Researchers measured NaOsO3 (Pnma, 20 atoms per cell, synchrotron powder XRD) and found that its unit cell volume is 217.5 Å³.
Researchers measured BaEr2NiO5 (Immm, Z = 2, 294 K, diffraction) and found that its unit cell volume is 242.5 Å³.
Researchers measured YbIO (P4/nmm, Z = 2) and found that its unit cell volume is 137.2 Å³.
When YbCo2Si2 (I4/mmm, 10 atoms per cell, X-ray powder diffraction) is measured, the unit cell volume is 143.8 Å³.
Researchers measured MgO (Fm-3m, Z = 4, 300 K, diffraction) and found that its unit cell volume is 74.76 Å³.
When GaSb (zincblende, F-43m, Z = 4, 298 K) is measured, the unit cell volume is 227 Å³.
When SrBiAu (P63/mmc, Z = 2, diffraction) is measured, the unit cell volume is 172.8 Å³.
Researchers measured Ba2Mg(BO3)2 (R-3m, hexagonal axes, 33 atoms per cell, X-ray diffraction) and found that its unit cell volume is 408.4 Å³.
Researchers measured Ta6Ni16Si7 (G phase, Mg6Mn23 type, Fm-3m, 116 atoms per cell) and found that its unit cell volume is 1412 Å³.
Researchers measured Cs2WBr6 (Fm-3m, 36 atoms per cell, diffraction) and found that its unit cell volume is 1236 Å³.
When NiSe (millerite type, R3m, hexagonal axes, 18 atoms per cell, below room temperature, hexagonal cell, X-ray diffraction) is measured, the unit cell volume is 290.5 Å³.
When Ni3S4 (spinel, Fd-3m, Z = 8) is measured, the unit cell volume is 854.4 Å³.